First-principles data

PbLiRbSe2 [No. 12] by r2SCAN+rVV10 => mean atomic volume 31.4 Å³/atom
MnCa2KCl8 [No. 10] by r2SCAN+U+rVV10 => mean atomic volume 26.9 Å³/atom
CaCu5-type Fe5Th by r²SCAN => mean atomic volume 15.3 Å³/atom [experiment: volume 15.34 Å³/atom (diffraction)]
Rb2PtS2 [Immm] by PBEsol => mean atomic volume 25.6 Å³/atom [experiment: volume 26.33 Å³/atom (diffraction)]
Pt8SrBa3 [No. 160] by r²SCAN => mean atomic volume 20.9 Å³/atom
Zn2Sn5Se3Te4 [No. 44] by r²SCAN => mean atomic volume 28.7 Å³/atom
CrZrN [No. 129] by LDA => mean atomic volume 11.7 Å³/atom
CdMgSeS [No. 109] by PBE0-1/3 => mean atomic volume 20.2 Å³/atom
SnGaBiO5 [No. 15] by r²SCAN => mean atomic volume 13.3 Å³/atom
ZnCdSe2 [No. 156], -1.2% biaxial strain parallel to (0001) by PET-OMat-S+D3(BJ) (machine-learned potential) => mean atomic volume 25.2 Å³/atom
IrTiP [No. 186] by r²SCAN => mean atomic volume 14.7 Å³/atom
InRh2Ba [No. 194] by r²SCAN => mean atomic volume 25.9 Å³/atom
Pt3Ge2 [No. 164] by PET-MAD-S 1.6 (machine-learned potential) => mean atomic volume 17.2 Å³/atom [experiment: Pt3Ge2 (Pnma): volume 15.83 Å³/atom (diffraction)]
CuLa [No. 63] by SevenNet-0 (machine-learned potential) (remark: doubtful: it relaxed to a cell whose proportions differ from the given one's by over 8%) => mean atomic volume 25.0 Å³/atom
LaRh1.5Co0.5Ge2 [No. 139], randomly mixed alloy by r²SCAN => mean atomic volume 18.4 Å³/atom
PdCd2In [P63cm], no spin by r²SCAN => mean atomic volume 20.2 Å³/atom